When antifluorite dirubidium sulfide (under 6 GPa) is calculated with GGA-PBEsol, the G_VRH is 6.41 GPa, the Hill Young's modulus E_H is 18.28 GPa, the c11 is 53.16 GPa, the c12 is 35.62 GPa and the c44 is 5.18 GPa.

We ran PBE+D3(BJ) on a neutral V vacancy in MoVS2Se2 [P-6m2] (24-atom cell) and found that its near-Fermi-level density of states (DOS, window half-width ≈ 0.4 eV) is 0.469 states/eV per atom, its net magnetic moment of the simulation cell (spin only) is 0.000 Bohr magnetons and its maximum atom-resolved spin moment is 0.000 Bohr magnetons.

When BaNdO(BO3) [No. 189] is calculated with PBE0 (remark: 4f levels left out), the computed E_gap is 5.7 eV.

When cubic strontium difluoride [No. 225] is calculated with RPBE, the atomic volume is 18 A^3/atom. Measurements on SrF2 (Fm-3m) find a volume of 15.54 Å³/atom (diffraction).

We ran PET-OMat-S (machine-learned potential) on LiHgAs [F-43m] and found that its G_VRH is 20.98 GPa, its Hill Young's modulus E_H is 54.61 GPa, its c11 is 67.04 GPa, its c12 is 35.12 GPa, its c44 is 25.20 GPa and its Poisson's ratio ν_H in the Hill approximation is 0.301.

When a solid solution of 25 mol% MoS2 in WS2, Ta-doped at a level of 10^16.8 cm⁻³, grown under hydrogen (10^−4 bar, 800 °C, anion share 1) and thermally annealed at 675 °C is calculated with r²SCAN (remark: hydrogen from H2 or its compound with the anion, whichever gives it the lower chemical potential), the log10 hole carrier concentration (cm-3) is 16.65 and the supersaturation of the dopant is -1.26 eV.

When cubic Laves phase yttrium dialuminide is calculated with GGA-PBEsol, the near-Fermi-level density of states (DOS, window half-width ≈ 0.2 eV) is 0.642 states/eV per atom, the G_VRH is 63.65 GPa, the Hill Young's modulus E_H is 152.6 GPa, the c11 is 182.3 GPa, the c12 is 35.39 GPa and the c44 is 57.85 GPa. When it is measured, the C11 is 171 GPa.

We ran PBE force theorem on Cu3MnO5 [C2221] (transition: Curie) and found that its Weiss constant θ from force-theorem J_ij is 255 K and its force-theorem magnon bandwidth is 81 meV.

We ran r²SCAN+rVV10 on Lu2NiSn6 [Cmmm] and found that its magnetization M is 0.0 μB/atom.

When B4 magnesium monoxide is calculated with PBEsol on HSE06 bands + SOC, the isotropic average of the electron mobility at T = 300 K is 105.2 cm²/Vs, the electron mobility (⊥ c, 300 K) is 126.7 cm²/Vs and the mobility of electrons parallel to the c axis at T = 300 K is 62.31 cm²/Vs. Experiment gives MgO (Fm-3m) an electron mobility of 10 cm²/(V s).

We ran r²SCAN on SeI2Br [No. 44] (wavelength: 633, thickness: 10) and found that its a* (CIE 1976 L*a*b*) is 3, its b* is 0.00, its chroma is 3, its flat-surface solar absorptance is 62 %, its T_vis (daylight, 10 nm thick film) is 83 % and its hyperbolic window width ΔE is 1.82 eV.

When hcp yttrium [No. 194] is calculated with GGA-PBEsol, the phonon resistivity ρ_ph parallel to c at T = 300 K is 32.59 micro-ohm cm, the electron-phonon coupling parameter is 0.669 and the electron MFP at 300 K is 2.167 nm. Measurements on it find a resistivity of 35.5 μΩ cm (along c, 295 K, handbook value) and an electron–phonon coupling constant of 0.3 (α).

When BaCa3B16O28 [No. 6] is calculated with G0W0 with the Bethe-Salpeter equation (from r²SCAN), the computed optical band gap (G0W0-BSE) is 9.45 eV and the computed binding energy of the exciton associated with the optical gap is 1.13 eV.

We ran GGA-PBEsol on inverse perovskite La3InN and found that its atomic volume is 26 A^3/atom. In the lab, it shows a volume of 26.96 Å³/atom (diffraction).

When copper iridium niobium oxide (CuIrNb2O8) [No. 44] is calculated with r²SCAN, the crystal density is 7.08 g/cm³, the formation energy with respect to competing phases is 87 meV atom⁻¹, the E_coh per atom is 5.85 eV per atom and the Fermi-level density of states is 0.23 per eV per atom.

We ran vdW-DF3-opt2 on BiHgS2Cl [No. 11] and found that its magnetization M is 0.0 μB/atom.

We ran PET-OMAD-S (machine-learned potential) on YLuV2O8 [I-4m2] and found that its speed of sound (shear waves, polycrystal) is 3.115 km/s and its Debye temperature from elastic wave velocities is 441.3 K.

We ran r²SCAN+rVV10 on thallium lead telluride (Tl4PbTe3) [No. 140] and found that its lowest optical phonon frequency is -21 cm⁻¹ and its ω_max(Γ) with LO–TO splitting is 107 cm⁻¹.

When lithium nickel iron oxide (LiNi2FeO4) [No. 139] is calculated with r²SCAN+U, quasi-harmonic to first order, the directionally averaged coefficient of linear thermal expansion α_L at 300 K from r2SCAN+U is 11.1 10⁻⁶/K, the mean α_L (r²SCAN+U, 300–1000 K) is 12.9 10⁻⁶/K, the average Grüneisen parameter at 300 K (r2SCAN+U) is 1.62 and the r2SCAN+U thermal pressure coefficient at 300 K is 5.88 MPa/K.

We ran r²SCAN on SrAgAs [P63/mmc] and found that its crystal density is 6.01 g/cm³, its formation energy with respect to competing phases is -62 meV atom⁻¹ and its E_coh per atom is 3.43 eV per atom.

When K3La2Ir2O12 [P-4] is calculated with r²SCAN, the largest atom-resolved magnetic moment is 0.51 Bohr magnetons, the saturation magnetisation μ_0M_s is 0.00 T, the modulus of the electron spin polarization P(E_F) is 0.0 % and the energy advantage of parallel spin alignment over the best alternative arrangement is -8 meV per magnetic atom.

We ran a learned potential, on a structure that the potential relaxed and DFT didn't on Li4SbO5 [P-1] and found that its mean atomic volume of the structure optimised with a machine-learned potential and not with DFT is 9.43 A^3/atom, its formation energy from a machine-learning potential on its own relaxed structure without DFT relaxation is -1.979 eV per atom and its MLIP energy above competing phases (MLIP-relaxed structure, no DFT relaxation) is 51 meV atom⁻¹.

When intermetallic MgAl [No. 166] is calculated with WC, the atomic volume is 19 A^3/atom.

When LuMgPdPt [F-43m] is calculated with r²SCAN, the atomic volume is 18 A^3/atom.